Calculated properties

We ran r²SCAN on AlF3 (space group Cmcm) and found that its electronic permittivity by r2SCAN is 1.80.
We ran HSE on V₃Ca₅O₁₃ (space group P6₃/m) and found that its computed least direct gap is 3.50 eV, its density is 3.16 g/cm³ and its energy above competing phases is 4 meV/atom.
We ran r²SCAN+U+rVV10 on MnSrLiCl₆ (space group C2) and found that its hole mass (at 11° from [10−1]) is 1.8 m_e, its hole mass (at 15° from [101]) is 13 m_e and its hole mass (along b) is 14 m_e.
We ran HSE on PtLi₂H₆ (space group Fm3̄m) and found that its computed band gap is 3.90 eV.
We ran HSE on Ca3Al2As4 (space group C2/c) (+2.4% biaxial strain in the (010) plane, other dimensions held) and found that its lowest optical phonon at the zone centre (negative if imaginary) is 51.46 cm⁻¹.
We ran r²SCAN+U shifted to the HSE06 gap on La2CoCrO6 (space group R-3) and found that its refractive index at long wavelengths is 2.29, its electronic permittivity is 5.23, its refractive index at 589 nm is 2.38, its birefringence at long wavelengths is 0.043, its birefringence at 589 nm is 0.048 and its Abbe number is 17.
When Ag₄Ca₂Ba (space group Immm) is calculated with r²SCAN, the bulk modulus is 38 GPa.
We ran MS2 on GaCl₃ (space group C2/m) and found that its lattice constant a is 12.561 Å, its lattice constant b is 7.073 Å, its lattice constant c is 7.320 Å and its cell angle β is 126.99 degrees.
We ran r²SCAN on the (111) surface of pyrochlore Lu2Ge2O7 (space group Fd-3m) (remark: may be polar) and found that its surface energy is 1.83 J/m2.
We ran r²SCAN on Au₆CuMg (space group P4/mmm) and found that its mean interband ε2 from 800 to 2500 nm is 22.
When ZrTiSbP (space group P-6m2) is calculated with r²SCAN, the elastic constant (C11) is 189 GPa, the elastic constant (C12) is 73.0 GPa, the elastic constant (C13) is 89.1 GPa, the elastic constant (C33) is 203 GPa and the elastic constant (C44) is 113 GPa.
When AuSrO₂ (space group C2/m) is calculated with r²SCAN, the highest polar longitudinal frequency is 643 cm-1.
We ran r²SCAN+D3(BJ) on ScGeTe₃ (space group P3̄1m) and found that its lowest optical phonon at the zone centre (negative if imaginary) is 56.23 cm⁻¹.
We ran HSE06 + SOC on the AlP–GaP₀.₆₂₅As₀.₃₇₅ heterointerface grown on AlP(001) and found that its electron barrier from the first layer into the second is 0.597 eV, its hole barrier from the first layer into the second is -0.898 eV, its computed first layer's gap is 2.250 eV and its computed second layer's gap is 1.949 eV.
We ran r²SCAN on ZnPtLa (space group P6̄2m) and found that its interband ε2 (0.5 eV) is 88, its interband ε2 (0.75 eV) is 51, its interband ε2 (1 eV) is 36, its interband ε2 (1.25 eV) is 24, its interband ε2 (1.5 eV) is 21 and its interband ε2 (2 eV) is 18.
We ran r²SCAN on TiGe2O6 (space group C2/c) (at 300 K) and found that its median free path (heat carriers) is 6.2 nm, its median speed (heat carriers) is 2.8 km/s and its median lifetime (heat carriers) is 2.6 ps.
We ran HSE on Ti₄Y₂Ba₆O₁₇ (space group P6₃/mmc) and found that its computed band gap is 4.35 eV.
We ran r²SCAN on Ga₂Pd₆Ni (space group Fmmm) and found that its resistivity times mean free path along worst axis is 18.6 ×10⁻¹⁶ Ω m².
We ran r²SCAN on GaPdAu₂ (space group P4/mmm) and found that its nearest neighbours (Au–Ga) is 2.83 Å and its nearest neighbours (Au–Pd) is 2.83 Å.
We ran r²SCAN on Pd5Ga (space group Cmmm) and found that its mean Bader basin volume (Pd) is 15.3 Å³ and its mean Bader basin volume (Ga) is 11.7 Å³.
When I41/amd Sn(100) on I41md NbAs(001) is calculated with r²SCAN+rVV10, the shortest distance across is 2.78 Å.
When fluorite-type SrCl₂ (space group Fm3̄m) (uniaxial strain ε = -0.8% along [110]) is calculated with r²SCAN+D3(BJ), the volume is 28.0 Å³/atom. In the lab, unstrained SrCl2 (Fm-3m) shows a volume of 28.23 Å³/atom (diffraction).
We ran r²SCAN+rVV10 with HSE06 band edges on monolayer antimonene on Bi(0001) (remark: this method failed a lab check: a barrier's change between two contacts, against spectra) and found that its electron barrier is 0.537 eV and its hole barrier is 0.933 eV.
We ran r²SCAN on Al₁₂Ru (space group Im3̄) and found that its interband ε2 (3 eV) is 21 and its interband ε2 (5 eV) is 6.4.
When AgCu3Cr8Se16 (space group R3m) is calculated with r²SCAN (remark: metallic, and in good metals electrons carry most of the heat), the bulk over shear modulus is 2.95, the longitudinal sound speed is 4.43 km/s, the transverse sound speed is 2.14 km/s, the mean sound speed is 2.41 km/s, the Debye temperature is 262 K and the minimum lattice thermal conductivity is 0.65 W/(m K).
When AuNi₄Se₈ (space group F4̄3m) is calculated with r²SCAN, the field gradient Vzz (Ni) is -0.64 ×10²¹ V/m², the field gradient's asymmetry (Ni) is 0.00, the quadrupole coupling size (Ni) is 2.52 MHz, the highest NQR line (Ni) is 1.26 MHz and the field gradient Vzz (Au) is 0.00 ×10²¹ V/m².
We ran r²SCAN on IrMg₈Ge₂ (space group C2/m) and found that its colour CIELAB (L*) is 81, its colour CIELAB (a*) is 1, its colour CIELAB (b*) is -4 and its colour CIELAB (C*) is 4.
We ran r²SCAN+rVV10 and r²SCAN on Zn₂P₂S₆ (space group C2/m) and found that its mean longitudinal polar phonon is 27 meV.
We ran r²SCAN+rVV10 shifted to the HSE06 gap on CdTlRbSe₂ (space group C2/m) and found that its computed onset above band gap is 0.50 eV, its onset of direct absorption at 10 per μm is 2.92 eV, its direct absorption at 589 nm is 0.00 per μm and its efficiency of an ideal solar cell 0.5 μm thick by direct absorption is 10.4 %.
When C12H14CdN4O7S (space group Cc) is calculated with r²SCAN+rVV10, the hole mass (along c) is 3.5 m_e and the hole mass (normal to the bc plane) is 28 m_e.
We ran r²SCAN+rVV10 on C₈H₈OS₂ (space group P1̄) and found that its electrons per atom (filled shells, S 3p) is 3.8 and its band centre from the valence band top (filled shells, S 3p) is -3.90 eV.
When Al₂IrSr (space group R3m) is calculated with r²SCAN, the states at the Fermi level is 0.38 per eV per atom.